* 1T-TiTe2 (P-3m1): r2SCAN mass per unit volume 5.82 g/cc, decomposition energy (negative if stable) -36 meV per atom, cohesive energy of the solid 3.90 eV per atom, DOS at E_F 0.39 per eV per atom [measured: density 6.26 g/cm³ (CdI2 type, X-ray diffraction), cohesive energy 3.84 eV per atom (heats of formation)]
* Cu₄I₃Cl (P-43m, #215): r2SCAN+D3(BJ) hole effective mass m_h* harmonically averaged over directions 0.541 m₀
* Bi2HgTe4 (P63mc): r2SCAN+rVV10 atomic volume 35 Å³/atom
* ZnCdSe₂ (Cm, #8): PBE0@PBE calculated energy band gap 2.5 eV [measured: ZnCdSe2 (alloy, F-43m): band gap 2.1 eV (experimental value quoted from Adachi's 2009 compilation)]